Computed values

Crystal	Symmetry	Method	Result	observed
BaCaSi	Pnma	HSE06	calculated direct band gap 0.64 eV	-
CsCu3TiSe4	P21/m	HSE06	calculated direct band gap 2.44 eV	-
Li2CaZnF6	R3	HSE06	calculated direct band gap 8.27 eV; bandgap calculated with spin–orbit coupling (SOC) 8.18 eV	-
Ba2V4Te3O18	C2/c	LDA	calculated direct band gap 2.75 eV	-
LiAg3HfTe4	P-43m	HSE06	calculated direct band gap 2.73 eV; bandgap calculated with spin–orbit coupling (SOC) 2.19 eV; calculated Eg^dir (with SOC) 2.61 eV	-
Y2MgF8	C2/m	HSE06	calculated direct band gap 9.57 eV; bandgap calculated with spin–orbit coupling (SOC) 9.57 eV	-
C16H15FN2Pd	C2/c	HSE06	calculated direct band gap 3.83 eV; bandgap calculated with spin–orbit coupling (SOC) 3.78 eV	-
RbTlCdSe2	C2/m	HSE06	calculated direct band gap 2.35 eV; bandgap calculated with spin–orbit coupling (SOC) 1.88 eV; calculated Eg^dir (with SOC) 2.22 eV	-
BaLaF5	P4/mmm	HSE06	calculated direct band gap 8.09 eV; bandgap calculated with spin–orbit coupling (SOC) 8.07 eV	-
NaMgRhF6	P-31c	r2SCAN	calculated direct band gap 2.81 eV	-
SrNb2O6	C2/m	HSE06	calculated direct band gap 5.21 eV; bandgap calculated with spin–orbit coupling (SOC) 5.21 eV	SrNb2O6 (P21/c): band gap = 4.18 eV (powder, UV-vis diffuse reflectance absorption edge)
Cs2Cd3TeS3	Pna21	HSE06	calculated direct band gap 2.84 eV; bandgap calculated with spin–orbit coupling (SOC) 2.70 eV	-